Computed values

Pb₄Se₂SnTe₃ (C2/m, No. 12) by r2SCAN → lattice constant a 7.791 Å, lattice constant b 4.497 Å, lattice constant c 18.54 Å, density 7.686 g/cm³, mean distance to the nearest neighbour 3.163 Å, β of the conventional cell 98.05 °
Gd₂O₃ (Ia3̄, No. 206) by LAK → lattice constant a 10.903 Å [experimental value: a = 10.79 Å]
FeN₂Sr (Cmce, No. 64), +1.5% biaxial strain in the (100) plane by r2SCAN → lattice constant a 5.463 Å, lattice constant b 11.14 Å, lattice constant c 7.466 Å, density 5.015 g/cm³, mean distance to the nearest neighbour 1.962 Å, shortest distance from Fe to its first shell of neighbours 1.739 Å
MgO₆V₂ (C2/m, No. 12) by HSE06 → lattice constant a 9.934 Å, lattice constant b 3.495 Å, lattice constant c 6.937 Å, density 3.098 g/cm³, mean distance to the nearest neighbour 1.722 Å, β of the conventional cell 98.56 ° [experimental value: a = 9.28, b = 3.501, c = 6.731 Å (powder, X-ray diffraction, on the paper's own axes)]
Ag3Al5 (Cm) by r2SCAN → lattice constant a 17.91 Å, lattice constant b 2.923 Å, lattice constant c 5.017 Å, density 5.826 g/cm³, mean distance to the nearest neighbour 2.743 Å, β of the conventional cell 95.38 °
Hg8SeTe7 (Pmm2), +2.4% biaxial strain in the (001) plane by r2SCAN → lattice constant a 4.734 Å, lattice constant b 9.475 Å, lattice constant c 12.57 Å, density 7.591 g/cm³, mean distance to the nearest neighbour 2.820 Å, shortest distance from Te to its first shell of neighbours 2.839 Å
ScSb (P63/mmc) by r2SCAN → lattice constant a 4.160 Å, lattice constant c 13.73 Å, density 5.384 g/cm³, mean distance to the nearest neighbour 2.942 Å, shortest distance between two atoms 2.932 Å
SrP6 (Fddd), at 1 GPa by PBEsol → lattice constant a 5.136 Å, lattice constant b 10.79 Å, lattice constant c 19.49 Å, density 3.361 g/cm³, mean distance to the nearest neighbour 2.366 Å, shortest distance from Sr to its first shell of neighbours 2.994 Å